{"compound": "wurtzite magnesium sulfide (MgS)", "method": "DFT (PBEsol)", "lowest optical phonon at the zone centre (negative if imaginary) [cm⁻¹]": 85.11, "mean Grüneisen parameter at 300 K": 0.449, "heat capacity at constant pressure at 300 K [J/(mol K)]": 43.98, "entropy at 298.15 K [J/(mol K)]": 52.30, "measured": "MgS (Fm-3m): heat capacity 46 J/(mol K) (298 K), standard entropy 12.03 cal/(mol K) (298 K)"}
{"compound": "NaInS2", "space_group": "R-3m", "method": "PET-OMAD-S (machine-learned potential)", "lowest optical phonon at the zone centre (negative if imaginary) [cm⁻¹]": 121.2, "mean linear thermal expansion coefficient at 300 K [10⁻⁶/K]": 21.21, "thermal expansion coefficient across the c axis at 300 K [10⁻⁶/K]": 18.96, "thermal expansion coefficient along the c axis at 300 K [10⁻⁶/K]": 25.73, "mean Grüneisen parameter at 300 K": 1.588, "heat capacity at constant pressure at 300 K [J/(mol K)]": 96.32}
{"compound": "L12 scandium trialuminide (ScAl3)", "method": "DFT (PBEsol)", "lowest optical phonon at the zone centre (negative if imaginary) [cm⁻¹]": 241.0, "mean linear thermal expansion coefficient at 300 K [10⁻⁶/K]": 12.49, "mean Grüneisen parameter at 300 K": 1.563, "heat capacity at constant pressure at 300 K [J/(mol K)]": 91.16, "entropy at 298.15 K [J/(mol K)]": 93.56, "measured": "linear thermal expansion coefficient 16 10⁻⁶/K (polycrystal, 298 to 1173 K, push-rod dilatometry)"}
{"compound": "rutile SnO2", "space_group": "P42/mnm", "method": "DFT (PBEsol)", "lowest optical phonon at the zone centre (negative if imaginary) [cm⁻¹]": 103.2, "mean linear thermal expansion coefficient at 300 K [10⁻⁶/K]": 3.449, "thermal expansion coefficient across the c axis at 300 K [10⁻⁶/K]": 3.158, "thermal expansion coefficient along the c axis at 300 K [10⁻⁶/K]": 4.031, "mean Grüneisen parameter at 300 K": 0.753, "heat capacity at constant pressure at 300 K [J/(mol K)]": 56.61, "measured": "linear thermal expansion coefficient 4 10⁻⁶/K (298 to 623 K), linear thermal expansion coefficient 4 10⁻⁶/K (in the basal plane, 295 K), linear thermal expansion coefficient 3.92 10⁻⁶/K (cassiterite, single crystal, along c, 313 K), Grüneisen parameter 0.892 (rutile, 298 K, thermodynamic, from measured expansion, bulk modulus and heat capacity), heat capacity 52.59 J/(mol K) (cassiterite, 298 K)"}
{"compound": "ordered Ga0.25Al0.75As", "space_group": "No. 215", "method": "DFT (PBEsol)", "lowest optical phonon at the zone centre (negative if imaginary) [cm⁻¹]": 79.13, "mean linear thermal expansion coefficient at 300 K [10⁻⁶/K]": 4.390, "mean Grüneisen parameter at 300 K": 0.581, "heat capacity at constant pressure at 300 K [J/(mol K)]": 44.84, "entropy at 298.15 K [J/(mol K)]": 58.10}
{"compound": "hcp Ru", "space_group": "P63/mmc", "system": "at 4.5 GPa", "method": "PET-OMAD-S (machine-learned potential)", "lowest optical phonon at the zone centre (negative if imaginary) [cm⁻¹]": 211.4, "mean linear thermal expansion coefficient at 300 K [10⁻⁶/K]": 5.536, "thermal expansion coefficient across the c axis at 300 K [10⁻⁶/K]": 3.958, "thermal expansion coefficient along the c axis at 300 K [10⁻⁶/K]": 8.691, "mean Grüneisen parameter at 300 K": 1.976, "heat capacity at constant pressure at 300 K [J/(mol K)]": 23.07, "measured": "Ru (P63/mmc) at ambient pressure: heat capacity 24.1 J/(mol K) (293 K); Ru (hcp, P63/mmc) at ambient pressure: linear thermal expansion coefficient 6.4 10⁻⁶/K, linear thermal expansion coefficient 6.7 10⁻⁶/K (in the basal plane, 300 K); Ru (hexagonal, P63/mmc) at ambient pressure: linear thermal expansion coefficient 8.8 10⁻⁶/K (along c, 323 K)"}
{"compound": "TiAl3-type Ni3Ta", "method": "PET-OMAD-S (machine-learned potential)", "lowest optical phonon at the zone centre (negative if imaginary) [cm⁻¹]": 165.7, "mean linear thermal expansion coefficient at 300 K [10⁻⁶/K]": 9.867, "thermal expansion coefficient across the c axis at 300 K [10⁻⁶/K]": 6.465, "thermal expansion coefficient along the c axis at 300 K [10⁻⁶/K]": 16.67, "mean Grüneisen parameter at 300 K": 2.048, "heat capacity at constant pressure at 300 K [J/(mol K)]": 94.64}
{"compound": "ordered Hg0.5Zn0.5Se", "space_group": "No. 160", "method": "DFT (PBEsol)", "lowest optical phonon at the zone centre (negative if imaginary) [cm⁻¹]": 30.10, "mean linear thermal expansion coefficient at 300 K [10⁻⁶/K]": 5.272, "mean Grüneisen parameter at 300 K": 0.569, "heat capacity at constant pressure at 300 K [J/(mol K)]": 48.16, "entropy at 298.15 K [J/(mol K)]": 86.38}
{"compound": "ZnMg2Te3", "space_group": "No. 119", "method": "DFT (PBEsol)", "lowest optical phonon at the zone centre (negative if imaginary) [cm⁻¹]": 44.20, "mean linear thermal expansion coefficient at 300 K [10⁻⁶/K]": 5.526, "mean Grüneisen parameter at 300 K": 0.535, "heat capacity at constant pressure at 300 K [J/(mol K)]": 142.32, "entropy at 298.15 K [J/(mol K)]": 238.68}
{"compound": "baddeleyite-type titanium dioxide (TiO2)", "method": "PET-OMAD-S (machine-learned potential)", "lowest optical phonon at the zone centre (negative if imaginary) [cm⁻¹]": 136.6, "mean linear thermal expansion coefficient at 300 K [10⁻⁶/K]": 7.566, "mean Grüneisen parameter at 300 K": 1.417, "heat capacity at constant pressure at 300 K [J/(mol K)]": 54.81, "entropy at 298.15 K [J/(mol K)]": 43.05, "measured": "TiO2 (phase not stated): linear thermal expansion coefficient 7.1 10⁻⁶/K (293 K), Grüneisen parameter 1.72; TiO2 (rutile, P42/mnm): heat capacity 13.16 cal/(mol K) (298 K), standard entropy 12 cal/(mol K) (298 K)"}
{"compound": "AlCu2Li", "space_group": "No. 225", "method": "DFT (PBEsol)", "lowest optical phonon at the zone centre (negative if imaginary) [cm⁻¹]": 138.9, "mean linear thermal expansion coefficient at 300 K [10⁻⁶/K]": 17.12, "mean Grüneisen parameter at 300 K": 1.752, "heat capacity at constant pressure at 300 K [J/(mol K)]": 90.32, "entropy at 298.15 K [J/(mol K)]": 110.12}
{"compound": "VTi2C3", "space_group": "No. 139", "method": "DFT (PBEsol)", "lowest optical phonon at the zone centre (negative if imaginary) [cm⁻¹]": 259.0, "mean linear thermal expansion coefficient at 300 K [10⁻⁶/K]": 6.500, "mean Grüneisen parameter at 300 K": 1.830, "heat capacity at constant pressure at 300 K [J/(mol K)]": 105.18, "entropy at 298.15 K [J/(mol K)]": 81.24}
{"compound": "Zn2HgSSe2", "space_group": "No. 119", "method": "PET-OMAD-S (machine-learned potential)", "lowest optical phonon at the zone centre (negative if imaginary) [cm⁻¹]": 29.21, "mean linear thermal expansion coefficient at 300 K [10⁻⁶/K]": 5.474, "mean Grüneisen parameter at 300 K": 0.605, "heat capacity at constant pressure at 300 K [J/(mol K)]": 141.90, "entropy at 298.15 K [J/(mol K)]": 232.98}
{"compound": "palladium sulfide (PdS)", "space_group": "No. 131", "method": "DFT (PBEsol)", "lowest optical phonon at the zone centre (negative if imaginary) [cm⁻¹]": 111.5, "mean linear thermal expansion coefficient at 300 K [10⁻⁶/K]": 3.754, "thermal expansion coefficient across the c axis at 300 K [10⁻⁶/K]": 2.293, "thermal expansion coefficient along the c axis at 300 K [10⁻⁶/K]": 6.677, "mean Grüneisen parameter at 300 K": 0.604, "heat capacity at constant pressure at 300 K [J/(mol K)]": 43.84, "measured": "PdS (P42/m): heat capacity 10.374 cal/(mol K) (298 K)"}
{"compound": "Al2RhLi", "space_group": "No. 225", "method": "DFT (PBEsol)", "lowest optical phonon at the zone centre (negative if imaginary) [cm⁻¹]": 215.5, "mean linear thermal expansion coefficient at 300 K [10⁻⁶/K]": 11.52, "mean Grüneisen parameter at 300 K": 1.658, "heat capacity at constant pressure at 300 K [J/(mol K)]": 87.96, "entropy at 298.15 K [J/(mol K)]": 94.68}
{"compound": "delafossite silver indium oxide (AgInO2)", "space_group": "No. 166", "method": "DFT (PBEsol)", "lowest optical phonon at the zone centre (negative if imaginary) [cm⁻¹]": 82.84, "mean linear thermal expansion coefficient at 300 K [10⁻⁶/K]": 6.927, "thermal expansion coefficient across the c axis at 300 K [10⁻⁶/K]": 8.619, "thermal expansion coefficient along the c axis at 300 K [10⁻⁶/K]": 3.543, "mean Grüneisen parameter at 300 K": 1.052, "heat capacity at constant pressure at 300 K [J/(mol K)]": 83.16}
{"compound": "L10 CuAu", "space_group": "No. 123", "method": "DFT (PBEsol)", "lowest optical phonon at the zone centre (negative if imaginary) [cm⁻¹]": 144.5, "mean linear thermal expansion coefficient at 300 K [10⁻⁶/K]": 13.62, "mean Grüneisen parameter at 300 K": 2.504, "heat capacity at constant pressure at 300 K [J/(mol K)]": 50.06, "entropy at 298.15 K [J/(mol K)]": 79.70, "measured": "CuAu (phase not stated): heat capacity 11.9 cal/(mol K) (298.15 K), standard entropy 19.1 cal/(mol K) (298.15 K); CuAu (ordered, face-centred tetragonal, P4/mmm): linear thermal expansion coefficient 13.3 10⁻⁶/K (293 K)"}
{"compound": "PbFCl-type BaFBr", "method": "DFT (PBEsol)", "lowest optical phonon at the zone centre (negative if imaginary) [cm⁻¹]": 73.54, "mean linear thermal expansion coefficient at 300 K [10⁻⁶/K]": 22.28, "mean Grüneisen parameter at 300 K": 1.781, "heat capacity at constant pressure at 300 K [J/(mol K)]": 74.22, "entropy at 298.15 K [J/(mol K)]": 118.50}
{"compound": "AlLiSi", "space_group": "No. 216", "method": "PET-OMAD-S (machine-learned potential)", "lowest optical phonon at the zone centre (negative if imaginary) [cm⁻¹]": 343.6, "mean linear thermal expansion coefficient at 300 K [10⁻⁶/K]": 11.10, "mean Grüneisen parameter at 300 K": 1.059, "heat capacity at constant pressure at 300 K [J/(mol K)]": 63.99, "entropy at 298.15 K [J/(mol K)]": 61.80}
{"compound": "ThCr2Si2-type Co2LaSi2", "method": "DFT (PBEsol)", "lowest optical phonon at the zone centre (negative if imaginary) [cm⁻¹]": 155.7, "mean linear thermal expansion coefficient at 300 K [10⁻⁶/K]": 8.755, "mean Grüneisen parameter at 300 K": 1.411, "heat capacity at constant pressure at 300 K [J/(mol K)]": 114.35, "entropy at 298.15 K [J/(mol K)]": 133.85}
{"compound": "lead fluoride (PbF2)", "space_group": "No. 225", "system": "20 GPa", "method": "PET-OMAD-S (machine-learned potential)", "lowest optical phonon at the zone centre (negative if imaginary) [cm⁻¹]": 212.3, "mean linear thermal expansion coefficient at 300 K [10⁻⁶/K]": 6.037, "mean Grüneisen parameter at 300 K": 1.152, "heat capacity at constant pressure at 300 K [J/(mol K)]": 67.92, "entropy at 298.15 K [J/(mol K)]": 91.26, "measured": "PbF2 (beta, Fm-3m) at ambient pressure: standard entropy 114.43 J/(mol K); PbF2 (fluorite, Fm-3m) at ambient pressure: Grüneisen parameter 2.08 (thermal expansion data), heat capacity 74.28 J/(mol K) (300 K); PbF2 (β, Fm-3m) at ambient pressure: linear thermal expansion coefficient 29 10⁻⁶/K (300 K)"}
{"compound": "SrRh2P2", "space_group": "I4/mmm", "method": "DFT (PBEsol)", "lowest optical phonon at the zone centre (negative if imaginary) [cm⁻¹]": 98.99, "mean linear thermal expansion coefficient at 300 K [10⁻⁶/K]": 11.69, "mean Grüneisen parameter at 300 K": 1.437, "heat capacity at constant pressure at 300 K [J/(mol K)]": 117.70, "entropy at 298.15 K [J/(mol K)]": 158.45}
{"compound": "Pd2ZrSi2", "space_group": "I4/mmm", "method": "PET-OMAD-S (machine-learned potential)", "lowest optical phonon at the zone centre (negative if imaginary) [cm⁻¹]": 105.9, "mean linear thermal expansion coefficient at 300 K [10⁻⁶/K]": 10.07, "mean Grüneisen parameter at 300 K": 2.087, "heat capacity at constant pressure at 300 K [J/(mol K)]": 113.95, "entropy at 298.15 K [J/(mol K)]": 146.05}
{"compound": "wurtzite zinc sulfide (ZnS)", "space_group": "No. 186", "system": "initialized in the wurtzite phase", "method": "DFT (PBEsol)", "lowest optical phonon at the zone centre (negative if imaginary) [cm⁻¹]": 69.07, "mean linear thermal expansion coefficient at 300 K [10⁻⁶/K]": 6.459, "thermal expansion coefficient across the c axis at 300 K [10⁻⁶/K]": 6.770, "thermal expansion coefficient along the c axis at 300 K [10⁻⁶/K]": 5.836, "mean Grüneisen parameter at 300 K": 0.787, "heat capacity at constant pressure at 300 K [J/(mol K)]": 45.20, "measured": "linear thermal expansion coefficient 6.2 10⁻⁶/K (wurtzite 2H, 298 K, average coefficient); ZnS (phase not stated): Grüneisen parameter 0.76 (298 K); ZnS (sphalerite, F-43m): heat capacity 46.8 J/(mol K) (298 K)"}